{"formula": "CeTe₂I₂", "sg": "C2/m, No. 12", "xc": "r2SCAN+rVV10", "cell volume per atom [Å^3/atom]": 40.2}
{"formula": "TiS₂", "sg": "C2/m, No. 12", "xc": "optB88-vdW", "cell volume per atom [Å^3/atom]": 19.2, "expt.": "TiS2 (P-3m1): volume = 18.96 Å³/atom (diffraction)"}
{"formula": "CdMoTeO₆", "sg": "P4̄2₁m, No. 113", "xc": "LAK", "cell volume per atom [Å^3/atom]": 14.5, "expt.": "volume = 14.07 Å³/atom (293 K, diffraction)"}
{"formula": "KNa2AsBr6", "sg": "R3", "xc": "r2SCAN+rVV10", "cell volume per atom [Å^3/atom]": 30.8}
{"formula": "Rb₄LaCe₃Se₈", "sg": "R3̄m, No. 166", "xc": "r2SCAN+rVV10", "cell volume per atom [Å^3/atom]": 33.1}
{"formula": "EuAg₄Ga", "sg": "P6̄m2, No. 187", "xc": "r²SCAN", "cell volume per atom [Å^3/atom]": 20.8}
{"formula": "HoZrPt₆", "sg": "P4/mmm, No. 123", "xc": "r²SCAN", "cell volume per atom [Å^3/atom]": 16.6}
{"formula": "pyrochlore Lu₂Zr₂O₇", "xc": "HSE06", "cell volume per atom [Å^3/atom]": 12.8}